- K5Ti2F12 in P1: r2SCAN+U shifted to the HSE06 gap theoretical onset above band gap 0.01 eV, onset of direct absorption at 10 per μm 7.15 eV, direct absorption at 589 nm 0.00 per μm, efficiency of an ideal solar cell 0.5 μm thick by direct absorption 1.9 %
- TaFeB(10-10) surface in P-62m, No. 189, 10.2 Å film: DFT (r2SCAN) theoretical band gap 0.0 eV
- NdPdSn in P-62m, No. 189: BEEF-vdW (remark: 4f moments left out) net moment 0.0 μB/atom
- MgPbHg2Te4 in I-42m: optB88-vdW volume 39 Å³/atom
- orthorhombic Li3AlF6, Be incorporated on the Al sublattice: r2SCAN with HSE06 band edges (remark: further charges may be stable) zero phonon line (electron capture at charge 0) 6.72 eV, relaxation energy (electron capture at charge 0) 2.26 eV, mean phonon energy (electron capture at charge 0) 55 meV, lower bound on the Huang Rhys factor (electron capture at charge 0) 40.7, classical barrier to nonradiative capture (electron capture at charge 0) 2.20 eV, emission peak if radiative (electron capture at charge 0) 4.46 eV
- TiSi2(010) (Fddd)/hexagonal SrAg5(0001) stack: r2SCAN+rVV10 work of separation 2.00 J/m², shortest distance across 2.47 Å, contact potential 0.45 eV
- cubic SrTiO3 in Pm-3m, Ni on Ti's site, in the growth that favours it most: r2SCAN with HSE06 band edges (remark: further charges may be stable; The perfect crystal gains by a distortion that a defect or a carrier set off in another calculation, so it is probably unstable at 0 K, and these numbers are for the undistorted form) formation energy with Fermi level at valence band top (charge 0) 0.61 eV, formation energy with Fermi level at valence band top (charge -1) 2.10 eV, formation energy with Fermi level at valence band top (charge -2) 3.59 eV
- C20H12N4NiS8 in P-1, No. 2: r2SCAN+rVV10 field gradient Vzz (Ni) -9.45 ×10²¹ V/m², field gradient's asymmetry (Ni) 0.52, quadrupole coupling size (Ni) 37.0 MHz, highest NQR line (Ni) 19.3 MHz
- CaAs2 in P21/m, No. 11, electrons: r2SCAN+SOC (remark: The undoped crystal's own electrons and holes change the coefficient by 10 μV/K or more up to 10¹⁹ per cm³ at 300 K, up to 10²⁰ at 600 K and up to 10²⁰ at 900 K, and the second set's often at heavier doping and lower temperature too. Those values hang on the overlap, and on giving electrons and holes the same relaxation time. r2SCAN can close a real gap) highest power factor over relaxation time (with a coefficient of at least 100 microvolt per K, 600 K) 39 ×10¹⁰ W/(m K² s)
- ScPdAuAl in F-43m, No. 216: DFT (r2SCAN) wavelength (dip in reflectance) 420 nm, reflectance (dip in reflectance) 30 %
- LaNi2Cu in R-3m: DFT (r2SCAN) states at the Fermi level per eV per atom of its element (La 5d) 0.65, states at the Fermi level per eV per atom of its element (La 4f) 0.078, states at the Fermi level per eV per atom of its element (Ni 3d) 0.48, states at the Fermi level per eV per atom of its element (Cu 3d) 0.13
- Ag3BiTe3 in R-3, No. 148: r2SCAN+SOC r2SCAN gap with the coupling 0.54 eV
- CaCuAsF in P4/nmm, No. 129: DFT-PBEsol density of states within about 0.2 eV of the Fermi level 0.380 states/eV per atom
- Eu3GaO6 in Cmc21: DFT (r2SCAN) rms displacement along one axis at 298 K (Eu) 0.068 Å, rms displacement along one axis at 298 K (Ga) 0.071 Å, rms displacement along one axis at 298 K (O) 0.083 Å
- ScNbSi2 in P2/c, No. 13: DFT (r2SCAN) (remark: metallic, and in good metals electrons carry most of the heat) bulk over shear modulus 1.61, longitudinal sound speed 7.42 km/s, transverse sound speed 4.33 km/s, mean sound speed 4.80 km/s, Debye temperature 563 K, minimum lattice thermal conductivity 1.4 W/(m K)
- BaMo6O10 in Pnma, No. 62: r2SCAN+U volume 13 Å³/atom; vs measured: volume = 11.85 Å³/atom (diffraction)